Task: estimate the r2SCAN, at 300 K with vibrations result for Pd2B [No. 58].
Answer: equilibrium volume at 300 K (r2SCAN + phonons) 12.83 A^3/atom
Experimentally, Pd2B (Pnnm) has a volume of 12.47 Å³/atom (diffraction).

Q: What does r2SCAN, at 300 K with vibrations give for Sc2Cu17 [R-3m]?
A: The equilibrium volume at 300 K (r2SCAN + phonons) is 13.07 A^3/atom.

Q: What does r2SCAN, at 300 K with vibrations give for MgMn2As2 [No. 164]?
A: The equilibrium volume at 300 K (r2SCAN + phonons) is 19.76 A^3/atom.

Task: estimate the r2SCAN, at 300 K with vibrations result for 3R-YCuO2.
Answer: equilibrium volume at 300 K (r2SCAN + phonons) 15.40 A^3/atom

Task: estimate the r2SCAN, at 300 K with vibrations result for VCoAs [No. 62].
Answer: equilibrium volume at 300 K (r2SCAN + phonons) 13.01 A^3/atom